Computed values

IrO₄Ti (Pc, no. 7) by r2SCAN meta-GGA → energy above the hull (EAH) 67 meV per atom, cohesive energy of the solid 5.93 eV per atom, crystal density 7.93 g/cm3, E_form (SOC) -2.087 eV per atom, E_coh (SOC) 5.82 eV per atom
Hf₆Sb₂Ti (P-62m, no. 189) by r2SCAN meta-GGA → ε1 at 633 nm 4.7, imaginary part of the relative permittivity at 633 nm 27
GeSi13 (Cm) by GFN1-xTB (tight binding) (remark: doubtful) → effective mass of electrons 0.35 m_e
C12H20CoN2O12 (C2/m), at 2 GPa by r2SCAN+rVV10 → atomic volume 8.2 A^3/atom; vs measured: C12H20CoN2O12 (C2/m) at ambient pressure: volume = 9.18 Å³/atom (293 K, diffraction)
Ag₃Ir₂LiO₆ (C2/m, no. 12) by r2SCAN meta-GGA → Li phonon band center 287 cm^-1, Ag phonon band center 115 cm^-1, Ir phonon band center 183 cm^-1, O phonon band center 439 cm^-1
Ag₂InLa₄Rh (R-3m, no. 166) by r2SCAN meta-GGA → elastic constant C11 65.7 GPa, elastic constant C12 64.3 GPa, elastic constant C13 44.4 GPa, elastic constant C33 109 GPa, elastic constant C44 20.3 GPa, elastic constant C14 1.7 GPa
BFCl2 (Cmcm), at 3 GPa by r2SCAN+D3(BJ) → min. optical phonon freq. at Γ (imag. as negative) 58.36 cm^-1
a-Si₀.₃₆₃₆N₀.₁₈₁₈O₀.₄₅₄₅, copper interstitial (Cuᵢ), arithmetic mean over sites by HSE06 hybrid DFT (remark: this method failed its lab check in oxides; a learned potential made the glass; HSE06 spreads holes too much in silica; often metastable) → double donor level (2+/+) above Ev -0.32 eV, double donor level (2+/+) below Ec 5.77 eV
K3Na3MnI8 (R-3m) by r2SCAN+U+rVV10 → electric field gradient (EFG) Vzz at potassium nuclei -0.92 ×10²¹ V/m², (Vxx − Vyy)/Vzz at the K site 0.35, K quadrupolar coupling magnitude 1.34 MHz, highest NQR transition frequency for K 0.684 MHz, electric field gradient (EFG) Vzz at sodium nuclei 0.175 ×10²¹ V/m², (Vxx − Vyy)/Vzz at the Na site 0.42
film of AlP(110) (F-43m) on Si₃N₄(10-10) (P31c) by r2SCAN+rVV10 → work of interfacial separation 1.84 J/m2, shortest nearest-neighbour distance across the interface 1.88 Å, interfacial dipole 1.01 eV
IGZO (R3m, no. 160), lithium at the indium position (Li_In) by r2SCAN with HSE06 band edges → zero-phonon line for electron capture in charge state -1 1.74 eV, average phonon energy for electron capture in charge state -1 47 meV, classical activation energy for non-radiative electron capture by a centre of charge -1 0.15 eV
TlYMgBr6 (P-31c) by r2SCAN+rVV10 → calculated smallest valence-to-conduction band separation at the same k-point 3.93 eV, calculated band gap in the presence of spin-orbit coupling 3.77 eV
sulvanite-type Cu₃TaS₄, terbium replacing copper by r2SCAN with HSE06 band edges → number of unpaired spins in the +2 charge state (4f electrons not counted) 0.00, number of unpaired spins in the +1 charge state (4f electrons not counted) 1, number of unpaired spins in the 0 charge state (4f electrons not counted) 0.00, number of unpaired spins in the -1 charge state (4f electrons not counted) 1
Ba₄HfO₁₂Ti₃ (I4mm, no. 107) by HSE06 hybrid DFT → calculated band gap 3.59 eV
AuAl (P-31m), Tl substituting for Al, 1 in 18 by HSE06 hybrid DFT (remark: doubtful: it includes the strain energy of another functional's geometry) → substitution energy E_sub 1.66 eV
Cl₄CoLiNa (C2, no. 5) by r2SCAN+U+rVV10 → average QTAIM charge of Na 0.88 e, average QTAIM charge of Li 0.91 e, average QTAIM charge of Co 1.24 e, average QTAIM charge of Cl -0.76 e
ZnSO4·H2O (C2/c) by r2SCAN meta-GGA → shear modulus μ 28.0 GPa, elastic modulus 73.1 GPa, Poisson ratio 0.30, crystal density 3.36 g/cm3, incompressibility K 56.7 GPa, A^U 0.90; vs measured: density = 3.2 g/cm³ (monoclinic)
Gd2W2O9 (Pbcn) by r2SCAN shifted to the HSE06 gap → na(589 nm) 2.23, refractive index at 589 nm for light polarized along b 2.22, index of refraction for c-polarized light (589 nm) 2.14
gamma2-Al₈Mn₅ (01-12) by r2SCAN meta-GGA → surface energy 1.59 J/m2
GeIn₄Se₄ (Pa-3, no. 205) by r2SCAN+rVV10 → K0 33 GPa
cobalt ditelluride (P-3m1, no. 164) by PBEsol + spin-orbit coupling → median phonon energy weighted by contribution to the resistivity at 77 K 10 meV
ordered Cd₀.₂₅Zn₀.₇₅Se (P-43m, no. 215) by r2SCAN meta-GGA → energy above the hull (EAH) 14 meV per atom, cohesive energy of the solid 2.76 eV per atom, crystal density 5.36 g/cm3
Mg₄Zn₃ (R-3, no. 148) by r2SCAN meta-GGA → CIELAB lightness L* 92, CIELAB a* -1, colour coordinate b* -2, C* 2
CuGe₂Sb₂ (P3, no. 143) by r2SCAN+rVV10 → formation energy 0.05 eV per atom
GeTe₄Y₂ (C2/m, no. 12) by r2SCAN+rVV10 → number of 5p electrons per tellurium atom in filled states 4.5, band center ε_5p − E_VBM of occupied Te states -1.96 eV
Pb₂S₄SeSn₄Te (Cm, no. 8), 1/1 SL by r2SCAN meta-GGA → atomic volume 29.9 A^3/atom
elemental nitrogen (P4₂/mnm, no. 136) by r2SCAN meta-GGA → r2SCAN gap without SOC 7.50 eV; vs measured: N2 (Pa-3): optical gap = 8.5 eV (film, 6 K, VUV absorption)
AlCuNi (001) (Cmcm, no. 63), film 7.6 angstroms in thickness by r2SCAN meta-GGA → surface energy 2.03 J/m2
VSb3(PO4)4 (Pm) by r2SCAN+U → size of the spin moment per vanadium atom with spin-orbit interaction included 1.49 μB, net spin moment μS from a spin-orbit calculation 2.00 μB per formula unit
silver tantalate (R-3c, no. 167), vanadium at the tantalum position by r2SCAN with HSE06 band edges (remark: further charges may be stable) → number of unpaired electrons in the -3 charge state 3
MoS₃TeTi (P3m1, no. 156), under 4 GPa by r2SCAN+D3(BJ) → min. optical phonon freq. at Γ (imag. as negative) 36.63 cm^-1
film of LaH₂(111) (Fm-3m) on Cu(110) (Fm-3m), coincidence cell 2 by r2SCAN+rVV10 → work of interfacial separation 2.34 J/m2, shortest nearest-neighbour distance across the interface 1.68 Å, contact potential difference -2.03 eV